Computed values

r2SCAN gives CaMg2Cu in Cmcm an electric field gradient V_zz at Ca of 1.64 ×10²¹ V/m², an EFG asymmetry parameter η at the Ca site of 0.37, a magnitude of the Ca quadrupole coupling constant of 1.62 MHz, a position of the highest-frequency peak in the calcium NQR spectrum of 0.342 MHz, an electric field gradient V_zz at Mg of -0.83 ×10²¹ V/m² and an EFG asymmetry parameter η at the Mg site of 0.79.
r2SCAN predicts that MgHgSi2As4 in I-4 has an electric field gradient V_zz at Mg of 1.22 ×10²¹ V/m², an EFG asymmetry parameter η at the Mg site of 0.00, a magnitude of the Mg quadrupole coupling constant of 5.86 MHz, a position of the highest-frequency peak in the magnesium NQR spectrum of 1.76 MHz, an electric field gradient V_zz at As of -15.7 ×10²¹ V/m² and an EFG asymmetry parameter η at the As site of 0.56.
r2SCAN+rVV10 predicts that Tl2BaCaI6 in R3 has an electric field gradient V_zz at Ba of 2.63 ×10²¹ V/m², an EFG asymmetry parameter η at the Ba site of 0.00, a magnitude of the Ba quadrupole coupling constant of 15.0 MHz, a position of the highest-frequency peak in the barium NQR spectrum of 7.50 MHz, an electric field gradient V_zz at Ca of 0.116 ×10²¹ V/m² and an EFG asymmetry parameter η at the Ca site of 0.00.
r2SCAN predicts that Ti4GaP in P4/mcc has an electric field gradient V_zz at Ti of 1.37 ×10²¹ V/m², an EFG asymmetry parameter η at the Ti site of 0.32, a magnitude of the Ti quadrupole coupling constant of 8.20 MHz, a position of the highest-frequency peak in the titanium NQR spectrum of 1.74 MHz, an electric field gradient V_zz at Ga of 4.74 ×10²¹ V/m² and an EFG asymmetry parameter η at the Ga site of 0.00.
r2SCAN+rVV10 gives Ti2PS2 in R-3m an electric field gradient V_zz at S of -0.91 ×10²¹ V/m², an EFG asymmetry parameter η at the S site of 0.00, a magnitude of the S quadrupole coupling constant of 1.52 MHz and a position of the highest-frequency peak in the sulfur NQR spectrum of 0.762 MHz.
r2SCAN predicts that anatase TiO2 has an electric field gradient V_zz at Ti of 1.14 ×10²¹ V/m², an EFG asymmetry parameter η at the Ti site of 0.00, a magnitude of the Ti quadrupole coupling constant of 6.80 MHz, a position of the highest-frequency peak in the titanium NQR spectrum of 1.46 MHz, an electric field gradient V_zz at O of 1.91 ×10²¹ V/m² and an EFG asymmetry parameter η at the O site of 0.54. Measurements on it find a quadrupole coupling of 4.79 MHz (for Ti, for ⁴⁹Ti, at room temperature, by nuclear magnetic resonance, on a powder). Measurements on TiO2 (P42/mnm) find a field gradient asymmetry of 0.19 (for Ti, at room temperature, by nuclear magnetic resonance, on a powder).
r2SCAN+rVV10 gives NaAgBiCl6 in C2/c an electric field gradient V_zz at Bi of -6.69 ×10²¹ V/m², an EFG asymmetry parameter η at the Bi site of 0.91, a magnitude of the Bi quadrupole coupling constant of 68.2 MHz and a position of the highest-frequency peak in the bismuth NQR spectrum of 10.6 MHz.
r2SCAN gives V4Mo2Ga3C3 in C2/c an electric field gradient V_zz at Mo of 2.36 ×10²¹ V/m², an EFG asymmetry parameter η at the Mo site of 0.24, a magnitude of the Mo quadrupole coupling constant of 1.26 MHz and a position of the highest-frequency peak in the molybdenum NQR spectrum of 0.372 MHz.
r2SCAN gives Hf4SnPN2 in P-6m2 an electric field gradient V_zz at Sn of -22.8 ×10²¹ V/m², an EFG asymmetry parameter η at the Sn site of 0.00, an electric field gradient V_zz at P of 0.72 ×10²¹ V/m², an EFG asymmetry parameter η at the P site of 0.00, an electric field gradient V_zz at N of -0.27 ×10²¹ V/m² and an EFG asymmetry parameter η at the N site of 0.00.
r2SCAN+rVV10 predicts that C6H16GeI2P2 in P-1 has an electric field gradient V_zz at Ge of -12.3 ×10²¹ V/m², an EFG asymmetry parameter η at the Ge site of 0.77, a magnitude of the Ge quadrupole coupling constant of 58.2 MHz and a position of the highest-frequency peak in the germanium NQR spectrum of 9.22 MHz.
r2SCAN predicts that Ti3Co in I-42m has an electric field gradient V_zz at Co of 4.79 ×10²¹ V/m², an EFG asymmetry parameter η at the Co site of 0.86, a magnitude of the Co quadrupole coupling constant of 48.7 MHz and a position of the highest-frequency peak in the cobalt NQR spectrum of 9.60 MHz.
r2SCAN predicts that Y4GaC2S in P-6m2 has an electric field gradient V_zz at S of 2.00 ×10²¹ V/m², an EFG asymmetry parameter η at the S site of 0.00, a magnitude of the S quadrupole coupling constant of 3.35 MHz and a position of the highest-frequency peak in the sulfur NQR spectrum of 1.68 MHz.
r2SCAN+rVV10 gives Bi2InS4Cl in C2/m an electric field gradient V_zz at Bi of -19.9 ×10²¹ V/m², an EFG asymmetry parameter η at the Bi site of 0.88, a magnitude of the Bi quadrupole coupling constant of 203 MHz, a position of the highest-frequency peak in the bismuth NQR spectrum of 31.6 MHz, an electric field gradient V_zz at In of -4.86 ×10²¹ V/m² and an EFG asymmetry parameter η at the In site of 0.71.
r2SCAN predicts that Fr2PaF6 in P-3m1 has an electric field gradient V_zz at Fr of -9.04 ×10²¹ V/m², an EFG asymmetry parameter η at the Fr site of 0.00, an electric field gradient V_zz at F of 1.14 ×10²¹ V/m² and an EFG asymmetry parameter η at the F site of 0.44.
r2SCAN+rVV10 predicts that C9H13NO6S in P2_1 has an electric field gradient V_zz at N of 2.81 ×10²¹ V/m², an EFG asymmetry parameter η at the N site of 0.26, a magnitude of the N quadrupole coupling constant of 1.39 MHz, a position of the highest-frequency peak in the nitrogen NQR spectrum of 1.13 MHz, an electric field gradient V_zz at S of 2.08 ×10²¹ V/m² and an EFG asymmetry parameter η at the S site of 0.53.
r2SCAN gives YV6Sn4Ge2 in P6/mmm an electric field gradient V_zz at Y of -1.95 ×10²¹ V/m², an EFG asymmetry parameter η at the Y site of 0.40, an electric field gradient V_zz at V of -4.22 ×10²¹ V/m², an EFG asymmetry parameter η at the V site of 0.86, a magnitude of the V quadrupole coupling constant of 5.30 MHz and a position of the highest-frequency peak in the vanadium NQR spectrum of 1.05 MHz.
r2SCAN predicts that Zr2Cu3Ga4 in Cmce has an electric field gradient V_zz at Zr of 7.64 ×10²¹ V/m², an EFG asymmetry parameter η at the Zr site of 0.48, a magnitude of the Zr quadrupole coupling constant of 32.5 MHz and a position of the highest-frequency peak in the zirconium NQR spectrum of 9.37 MHz.
r2SCAN gives ZrAgZn11 in C2/m an electric field gradient V_zz at Zr of -1.05 ×10²¹ V/m², an EFG asymmetry parameter η at the Zr site of 0.54, a magnitude of the Zr quadrupole coupling constant of 4.46 MHz, a position of the highest-frequency peak in the zirconium NQR spectrum of 1.27 MHz, an electric field gradient V_zz at Ag of 3.87 ×10²¹ V/m² and an EFG asymmetry parameter η at the Ag site of 0.67.
r2SCAN gives Sc3TiNb3N8 in R-3m an electric field gradient V_zz at Sc of 1.09 ×10²¹ V/m², an EFG asymmetry parameter η at the Sc site of 0.55, a magnitude of the Sc quadrupole coupling constant of 5.77 MHz, a position of the highest-frequency peak in the scandium NQR spectrum of 1.20 MHz, an electric field gradient V_zz at Ti of -1.33 ×10²¹ V/m² and an EFG asymmetry parameter η at the Ti site of 0.00.
r2SCAN predicts that KFeAlH6 in P312 has an electric field gradient V_zz at Al of 3.81 ×10²¹ V/m², an EFG asymmetry parameter η at the Al site of 0.00, a magnitude of the Al quadrupole coupling constant of 13.5 MHz, a position of the highest-frequency peak in the aluminum NQR spectrum of 4.05 MHz, an electric field gradient V_zz at H of 0.90 ×10²¹ V/m² and an EFG asymmetry parameter η at the H site of 0.90.
r2SCAN+U predicts that CoSeO4·H2O in C2/c has an electric field gradient V_zz at Co of -9.40 ×10²¹ V/m², an EFG asymmetry parameter η at the Co site of 0.71, a magnitude of the Co quadrupole coupling constant of 95.5 MHz, a position of the highest-frequency peak in the cobalt NQR spectrum of 19.4 MHz, an electric field gradient V_zz at H of 3.17 ×10²¹ V/m² and an EFG asymmetry parameter η at the H site of 0.08.
r2SCAN predicts that Ca2Pt3O8 in C2/m has an electric field gradient V_zz at Ca of -2.73 ×10²¹ V/m², an EFG asymmetry parameter η at the Ca site of 0.44, a magnitude of the Ca quadrupole coupling constant of 2.69 MHz and a position of the highest-frequency peak in the calcium NQR spectrum of 0.565 MHz.
r2SCAN+U predicts that NaAgPuBr5 in C2/c has an electric field gradient V_zz at Na of 0.91 ×10²¹ V/m², an EFG asymmetry parameter η at the Na site of 0.60, a magnitude of the Na quadrupole coupling constant of 2.28 MHz, a position of the highest-frequency peak in the sodium NQR spectrum of 1.21 MHz, an electric field gradient V_zz at Ag of 2.94 ×10²¹ V/m² and an EFG asymmetry parameter η at the Ag site of 0.60.
r2SCAN predicts that Hf2V2O8(SO4) in Cc has an electric field gradient V_zz at S of -1.08 ×10²¹ V/m², an EFG asymmetry parameter η at the S site of 0.97, a magnitude of the S quadrupole coupling constant of 1.81 MHz and a position of the highest-frequency peak in the sulfur NQR spectrum of 1.04 MHz.
r2SCAN predicts that Ba2Mg6ZnAl in R-3m has an electric field gradient V_zz at Ba of -5.28 ×10²¹ V/m², an EFG asymmetry parameter η at the Ba site of 0.00, a magnitude of the Ba quadrupole coupling constant of 30.1 MHz, a position of the highest-frequency peak in the barium NQR spectrum of 15.1 MHz, an electric field gradient V_zz at Mg of -1.65 ×10²¹ V/m² and an EFG asymmetry parameter η at the Mg site of 0.20.
r2SCAN+rVV10 gives Mg(IO3)2·4H2O in P21/c an electric field gradient V_zz at Mg of -1.25 ×10²¹ V/m², an EFG asymmetry parameter η at the Mg site of 0.63, a magnitude of the Mg quadrupole coupling constant of 6.02 MHz, a position of the highest-frequency peak in the magnesium NQR spectrum of 1.69 MHz, an electric field gradient V_zz at I of -55.2 ×10²¹ V/m² and an EFG asymmetry parameter η at the I site of 0.12.
r2SCAN predicts that Zr2Fe2Ir2GaAl in P-4m2 has an electric field gradient V_zz at Al of -0.11 ×10²¹ V/m², an EFG asymmetry parameter η at the Al site of 0.00, a magnitude of the Al quadrupole coupling constant of 0.391 MHz and a position of the highest-frequency peak in the aluminum NQR spectrum of 0.117 MHz.
r2SCAN predicts that Ti4NbFe5 in P4/mmm has an electric field gradient V_zz at Nb of 1.70 ×10²¹ V/m², an EFG asymmetry parameter η at the Nb site of 0.83, a magnitude of the Nb quadrupole coupling constant of 13.2 MHz and a position of the highest-frequency peak in the niobium NQR spectrum of 2.07 MHz.
r2SCAN gives Zr3Co2RhGa3 in P-62m an electric field gradient V_zz at Zr of 2.81 ×10²¹ V/m², an EFG asymmetry parameter η at the Zr site of 0.17, a magnitude of the Zr quadrupole coupling constant of 12.0 MHz, a position of the highest-frequency peak in the zirconium NQR spectrum of 3.57 MHz, an electric field gradient V_zz at Co of 8.93 ×10²¹ V/m² and an EFG asymmetry parameter η at the Co site of 0.00.
r2SCAN predicts that double perovskite NaLa2IrO6 has an electric field gradient V_zz at Na of 0.92 ×10²¹ V/m², an EFG asymmetry parameter η at the Na site of 0.48, a magnitude of the Na quadrupole coupling constant of 2.32 MHz, a position of the highest-frequency peak in the sodium NQR spectrum of 1.20 MHz, an electric field gradient V_zz at La of -11.4 ×10²¹ V/m² and an EFG asymmetry parameter η at the La site of 0.25.
r2SCAN+U+rVV10 predicts that MnC2O4·3H2O in Pcca has an electric field gradient V_zz at Mn of -0.40 ×10²¹ V/m², an EFG asymmetry parameter η at the Mn site of 0.58, a magnitude of the Mn quadrupole coupling constant of 3.23 MHz, a position of the highest-frequency peak in the manganese NQR spectrum of 0.915 MHz, an electric field gradient V_zz at C of 3.87 ×10²¹ V/m² and an EFG asymmetry parameter η at the C site of 0.30.
r2SCAN predicts that ScHfCo in C2/m has an electric field gradient V_zz at Sc of 0.88 ×10²¹ V/m², an EFG asymmetry parameter η at the Sc site of 0.72, a magnitude of the Sc quadrupole coupling constant of 4.67 MHz, a position of the highest-frequency peak in the scandium NQR spectrum of 0.947 MHz, an electric field gradient V_zz at Hf of 8.16 ×10²¹ V/m² and an EFG asymmetry parameter η at the Hf site of 0.28.